[GGA-PBE] wurtzite CdS: V/N = 26 Å^3/atom [experiment: volume 25.12 Å³/atom (diffraction)]
[r²SCAN] Ti2TlC [P63/mmc]: V/N = 15 Å^3/atom